First-principles data

BaRhSn2Ge (barium rhodium tin germanide) [I4mm] by r2SCAN -> bulk modulus B 70 GPa
Y5Ir19P12 (yttrium iridium phosphide) [P-62m] by r2SCAN -> area-averaged γ of the equilibrium crystal shape (ECS) 1.461 J/m², area fraction of the dominant facet family in the Wulff shape 36 %, particle flatness (Wulff model) 1.16, elongation of the equilibrium crystal shape 1, Wadell sphericity of the Wulff polyhedron 0.96, formation energy E_f of 5 nm NPs -0.714 eV/atom
KAlSiO4 [I-4], -1.5% (001) biaxial strain by mBEEF -> CBM effective mass 0.53 m0
2H-WSe2 [P63/mmc], Ti on W's site by HSE06 -> trap level Et − Ev (0/-1) 0.18 eV, trap depth Ec − Et (0/-1) 1.27 eV, trap level Et − Ev (-1/-2) 0.65 eV, trap depth Ec − Et (-1/-2) 0.80 eV
Ca2CoPtN (calcium cobalt platinum nitride) [P4/mmm] by r2SCAN (remark: metallic, and in good metals electrons carry most of the heat) -> B/G 1.86, longitudinal elastic wave velocity (vl) 4.86 km s⁻¹, transverse wave speed cT 2.72 km s⁻¹, Debye velocity 3.03 km s⁻¹, ΘD 347 K, minimal lattice thermal conductivity (k_min) 0.85 W/(m K)
SNAS (Sr3Al3NbSi2O14) by r2SCAN -> bulk modulus B 107 GPa
W3CrCN3 [P3m1], neutral hydrogen at an interstitial site (H(i)), relative to the pure elements, supercell of 32 atoms by HSE06 (remark: doubtful: it includes the strain energy of another functional's geometry) -> formation energy 1.1 eV
Sc2Pd2Ga [Immm] by r2SCAN -> n(Ga 4p) per atom summed over filled states 2.7, EF-referenced center of mass of the occupied Ga 4p partial DOS -2.71 eV
IrPSe [P2_1/c] by r2SCAN -> distance to the convex hull 27 meV/atom, cohesive energy per atom 5.08 eV/atom, volumetric mass density 9.77 g cm⁻³, formation energy E_f calculated with spin–orbit coupling (SOC) -0.721 eV/atom; vs observed: IrPSe (pyrite-type derivative): density 10.3 g/cm³ (298 K, ordered, X-ray density)
SrAl2O4 (strontium aluminum oxide) [P2_1] by r2SCAN -> calculated Eg 4.9 eV; vs observed: optical gap 6.5 eV (onset of fundamental absorption in VUV spectra)
TaNbZn2 [P4/mmm] by TPSS -> density of states N(E) averaged over approximately EF ± 0.2 eV 0.439 states/eV per atom
intermetallic Y6ZnIn2 [P-62m] by r2SCAN -> net spin moment 0.5 μB/atom
intermetallic Ba24Sr5 [Cm] by r2SCAN -> density of states at the Fermi energy 0.84 per eV per atom
InSbSe3 [Cmc2_1], hole transport by r2SCAN + spin-orbit coupling (remark: The undoped crystal's own electrons and holes change the coefficient by 10 μV/K or more up to 10¹⁸ per cm³ at 600 K and up to 10¹⁹ at 900 K, and the second set's often at heavier doping and lower temperature too. Those values, of which some even have their sign reversed, hang on the gap, and on giving electrons and holes the same relaxation time. r2SCAN usually makes a gap too narrow. HSE06 gives these bands a gap of 0.58 eV) -> maximum S²σ/τ at room temperature for abs(S) ≥ 100 μV/K 9.3 ×10¹⁰ W/(m K² s)
Li2CeUF8 (lithium cerium uranium fluoride) [I-4] by r2SCAN+U -> absolute local spin moment on Ce including SOC 0.96 μB, absolute local spin moment on U including SOC 2.41 μB, total ms (with SOC) 3.89 μB per formula unit
intermetallic BaAu4Sn4 [C2/m] by r2SCAN -> mean atoms-in-molecules (AIM) charge on Ba 1.37 e, mean atoms-in-molecules (AIM) charge on Au -0.85 e, mean atoms-in-molecules (AIM) charge on Sn 0.50 e